Calculated properties

At the DFT (r2SCAN) level, AgZn₂GaTe₄ in Pm, #6 shows a mean atomic volume of 30 Å³ per atom.
According to DFT (r2SCAN), HfCoSi in P4/nmm, #129 has a mean atomic volume of 14 Å³ per atom.
According to DFT (r2SCAN), ScAuAs₂ in P4/nmm, #129 has a mean atomic volume of 19 Å³ per atom.
When C22H10Cl4N2 (P-1) at ambient pressure is measured, the volume is 12.57 Å³/atom (174 K, diffraction). At the rVV10 level, C₂₂H₁₀Cl₄N₂ in P1̄, #2 (under an applied pressure of 6 GPa) shows a mean atomic volume of 10 Å³ per atom.
At the DFT (r2SCAN) level, Ti₂Fe₄AlSiH in Pmmm, #47 shows a mean atomic volume of 11 Å³ per atom.
At the DFT (r2SCAN) level, Mg₂ZnO₃ in Immm, #71 shows a mean atomic volume of 9 Å³ per atom.
At the DFT (r2SCAN) level, Mg₃PdAl₃Ge₂ in P6̄2m, #189 shows a mean atomic volume of 18 Å³ per atom.
According to DFT (r2SCAN), WIr8 in I4/mmm has a mean atomic volume of 14 Å³ per atom.